Ru4NiPdAl4 (space group Amm2), -0.5% uniaxial strain along [001]
functional: PBEsol
electronic density of states near the Fermi level (within about 0.2 eV): 1.088 states/eV per atom
strain energy Es: 0.113 meV per atom
uniaxial stress (tension positive): -0.646 GPa

TaWRu₃Co₃ (space group P4mm)
functional: PBEsol
electronic density of states near the Fermi level (within about 0.2 eV): 0.879 states/eV per atom
Hill shear modulus: 157.5 GPa
E_Hill: 402.4 GPa
c11: 442.5 GPa
c12: 231.9 GPa
c13: 232.9 GPa

AgCuGa4 (space group P4/mmm)
functional: EV93
electronic density of states near the Fermi level (within about 0.2 eV): 0.288 states/eV per atom

Fe₇Al₂ (space group P3̄m1), P = 5 GPa
functional: PBEsol
electronic density of states near the Fermi level (within about 0.2 eV): 0.899 states/eV per atom
spin polarization near the Fermi level: -14.70 %
maximum spin magnetic moment on a single atom: 2.216 μB
MAE (positive for easy axis): 0.010 meV per atom
magnetocrystalline anisotropy constant K (K > 0 for an easy axis): 0.151 MJ/m³
orbital magnetic moment of the most magnetic element: 0.046 μB

Zn2OSe (space group P4/nmm)
functional: LDA
remark: doubtful: the result may owe much to the strain of another method's geometry
electronic density of states near the Fermi level (within about 0.2 eV): 0.052 states/eV per atom

WPdNi₄ (space group F4̄3m)
functional: r2SCAN
electronic density of states near the Fermi level (within about 0.2 eV): 0.783 states/eV per atom

ScRh4Al3 (space group R-3m), on the lattice of ScRh4Ga3
functional: HISS
electronic density of states near the Fermi level (within about 0.2 eV): 0.156 states/eV per atom

Ce₂IrRh₅B₂ (space group I4/mmm)
functional: r2SCAN
electronic density of states near the Fermi level (within about 0.2 eV): 2.029 states/eV per atom
spin polarization near the Fermi level: 49.35 %
maximum spin magnetic moment on a single atom: 0.130 μB

Ta₂Mo₅Co (space group Pmmm)
functional: r²SCAN+rVV10
electronic density of states near the Fermi level (within about 0.2 eV): 0.503 states/eV per atom
spin polarization near the Fermi level: 4.14 %
maximum spin magnetic moment on a single atom: 1.653 μB

LaScPt₂Ge₂ (space group P3̄m1)
functional: BEEF-vdW
electronic density of states near the Fermi level (within about 0.2 eV): 0.397 states/eV per atom

Ca₂Al₃Ga₅ (space group Amm2), ε_biax = +2% in the (010) plane
functional: LDA
electronic density of states near the Fermi level (within about 0.2 eV): 0.234 states/eV per atom

Ba₂CuZn (space group R3m), P = 4.5 GPa
functional: r²SCAN+D3(BJ)
electronic density of states near the Fermi level (within about 0.2 eV): 0.810 states/eV per atom
mean carrier speed at the Fermi energy: 3.625 10⁵ m/s

Ca₃AuAl₃Si₂ (space group P6̄2m), with the lattice vectors of Ca₃NiAl₃Si₂
functional: OFR2
electronic density of states near the Fermi level (within about 0.2 eV): 0.196 states/eV per atom

V₂CuGa (space group P4/mmm)
functional: HSE06
electronic density of states near the Fermi level (within about 0.2 eV): 0.611 states/eV per atom
mean carrier speed at the Fermi energy: 4.764 10⁵ m/s
Hill shear modulus: 61.43 GPa
E_Hill: 165.0 GPa
c11: 205.1 GPa
c12: 185.4 GPa

CaLaAuCu (space group P3m1)
functional: vdW-DF-C09
electronic density of states near the Fermi level (within about 0.2 eV): 0.921 states/eV per atom
mean carrier speed at the Fermi energy: 2.761 10⁵ m/s

SRO (space group P6₃mc), P = 10 GPa
functional: WC
electronic density of states near the Fermi level (within about 0.2 eV): 0.671 states/eV per atom

ScNiAl₂ (space group Cmcm)
functional: LDA
electronic density of states near the Fermi level (within about 0.2 eV): 0.432 states/eV per atom

Ti₂Sn (space group P6₃/mmc), P = 8 GPa
functional: PBEsol+SOC
remark: doubtful: the average over energy may be far from the value at the Fermi level itself, and can even change the other way
electronic density of states near the Fermi level (within about 0.2 eV): 0.566 states/eV per atom

RuRh₄Pt₄, (100) slab, thickness t ≈ 8 Å (ordered-cell indices), Ni substitution at the outermost Pt sites
functional: HSE06
electronic density of states near the Fermi level (within about 0.2 eV): 0.818 states/eV per atom

Rh₂PtAl₃ (space group P4/mmm)
functional: HSE06
electronic density of states near the Fermi level (within about 0.2 eV): 0.325 states/eV per atom

Y3Sb2S (space group P-3m1), (11-20) surface, 12.5 Å film
functional: LDA
electronic density of states near the Fermi level (within about 0.2 eV): 0.391 states/eV per atom

delta′-niobium nitride
functional: PBEsol
electronic density of states near the Fermi level (within about 0.2 eV): 0.205 states/eV per atom
mean carrier speed at the Fermi energy: 4.725 10⁵ m/s
intraband plasma frequency ωp (isotropic average): 3.470 eV
in-plane Drude plasma frequency: 3.247 eV
Drude plasma energy ħω_p along the c axis: 3.877 eV
direction-averaged resistivity scaling figure of merit (ρ0λ): 20.74 10⁻¹⁶ Ω m²
experiment: NbN (Fm-3m): plasma energy 10.6 eV (film, ellipsometry), plasma energy 8.89 eV (film, Drude-Lorentz fit to a published dielectric function)

Ni₃CuO (space group Pm3̄m)
functional: PBEsol
electronic density of states near the Fermi level (within about 0.2 eV): 0.878 states/eV per atom
Hill shear modulus: 54.07 GPa
E_Hill: 148.9 GPa
c11: 337.0 GPa
c12: 133.5 GPa
c44: 34.40 GPa

Au2CuIn4 (space group R-3m), on the lattice of Au2CuSn4
functional: r2SCAN
electronic density of states near the Fermi level (within about 0.2 eV): 0.380 states/eV per atom